Fe2VGa [Fm-3m]
functional: r²SCAN
largest sphere-integrated spin magnetisation: 2.19 μB

Ba2V2OSe2F2 [I4/mmm, #139]
functional: r²SCAN
largest sphere-integrated spin magnetisation: 2.03 μB
average spin splitting in the highest 1 eV of occupied states: 0.378 eV
average spin splitting within 1 eV above the conduction band minimum: 0.16 eV
energy change from the most favourable altermagnetic order to the most favourable competing order: 0.0 meV per magnetic atom

MgCrB4 [Immm, #71]
functional: r²SCAN
largest sphere-integrated spin magnetisation: 2.00 μB

Mn5Ga [Cmmm, #65]
functional: r²SCAN
largest sphere-integrated spin magnetisation: 3.83 μB

TaMn2 [Fd-3m]
functional: r²SCAN
largest sphere-integrated spin magnetisation: 2.27 μB
energy change from the most favourable altermagnetic order to the most favourable competing order: -15 meV per magnetic atom

V2RhPd [P4/mmm, #123]
functional: r²SCAN
largest sphere-integrated spin magnetisation: 0.90 μB
average spin splitting in the highest 1 eV of occupied states: 0.077 eV
average spin splitting within 1 eV above the conduction band minimum: 0.077 eV
max. current spin polarization P_max: 9 %
energy change from the most favourable altermagnetic order to the most favourable competing order: 2.2 meV per magnetic atom

Na2SrMnI6 [R3, #146]
functional: r2SCAN+U+rVV10
largest sphere-integrated spin magnetisation: 4.65 μB

RbTi2Cl7 [P21/m, #11]
functional: r2SCAN+U+rVV10
largest sphere-integrated spin magnetisation: 0.78 μB
energy change from the most favourable altermagnetic order to the most favourable competing order: -7.6 meV per magnetic atom

spinel Cu2GeO4 [I41/amd]
functional: r²SCAN
largest sphere-integrated spin magnetisation: 0.67 μB
energy change from the most favourable altermagnetic order to the most favourable competing order: -20 meV per magnetic atom
experiment: ordered moment 0.89 μB (for Cu, roughly, at 2 K, by neutron diffraction, on a powder)

Fe2Cr3O12 [P-1, #2]
functional: r2SCAN+U
largest sphere-integrated spin magnetisation: 3.94 μB

CaMn2Si4O12 [P1]
functional: r2SCAN+U
largest sphere-integrated spin magnetisation: 3.37 μB

PbRu(PO4)2 [C2/m, #12]
functional: r²SCAN
largest sphere-integrated spin magnetisation: 1.09 μB

AgNi(SO4)2 [P-1, #2]
functional: r2SCAN+U
largest sphere-integrated spin magnetisation: 1.72 μB

Y3MnIn3Ge2 [P-62m]
functional: r²SCAN
largest sphere-integrated spin magnetisation: 3.61 μB

Fr2Np3O8(TeO3)2 [P-1]
functional: r2SCAN+U
largest sphere-integrated spin magnetisation: 0.83 μB

Sr3Co2IrO9 [C2, #5]
functional: r2SCAN+U
largest sphere-integrated spin magnetisation: 2.82 μB

GdZnPO [R-3m, #166]
functional: r²SCAN
largest sphere-integrated spin magnetisation: 6.85 μB

Bi2MnSbO8 [Cmmm, #65]
functional: r2SCAN+U
largest sphere-integrated spin magnetisation: 3.56 μB

BaCu2CdF8 [I422, #97]
functional: r2SCAN+U
largest sphere-integrated spin magnetisation: 0.78 μB
energy change from the most favourable altermagnetic order to the most favourable competing order: -1.0 meV per magnetic atom

Sc2Ti3Co2 [C2/m]
functional: r²SCAN
largest sphere-integrated spin magnetisation: 0.79 μB

Ti2VFe [P4/mmm, #123]
functional: r²SCAN
largest sphere-integrated spin magnetisation: 1.95 μB

CaZnCo2F8 [Cmmm]
functional: r2SCAN+U
largest sphere-integrated spin magnetisation: 2.64 μB

InWO2 [C2/m, #12]
functional: r2SCAN+U
largest sphere-integrated spin magnetisation: 1.42 μB

inverse spinel copper(II) gallate [Imma, #74]
functional: r²SCAN
largest sphere-integrated spin magnetisation: 0.68 μB
energy change from the most favourable altermagnetic order to the most favourable competing order: -12 meV per magnetic atom